DFT results

When tetragonal Ti2Pd9Au (space group P4/mmm, No. 123) is calculated with r²SCAN, the interband ε2 (0.5 eV) is 39, the interband ε2 (0.75 eV) is 29, the interband ε2 (1 eV) is 31, the interband ε2 (1.25 eV) is 36, the interband ε2 (1.5 eV) is 51 and the interband ε2 (2 eV) is 37. We ran r2SCAN+rVV10 on rock-salt SnTe (space group Fm-3m) and found that its shear modulus is 32 GPa and its Young's modulus is 78 GPa. In the lab, it shows a shear modulus of 20.8 GPa (isotropic average of measured elastic constants) and a Young's modulus of 51.2 GPa (ultrasonic pulse echo). We ran r2SCAN+rVV10 on cubic ScMnPd4 (space group F-43m, No. 216) and found that its net moment is 0.83 μB/atom. We ran HSE06, with r2SCAN's spin-orbit correction and a shift set by hand on tetragonal AgZn2InSe4 (space group I-4, No. 82) (light: sun, lifetime: 1, gap: HSE06, bands: semilocal, shift: -0.25) (remark: with an input set by hand) and found that its calculated band gap in the cell is 1.11 eV.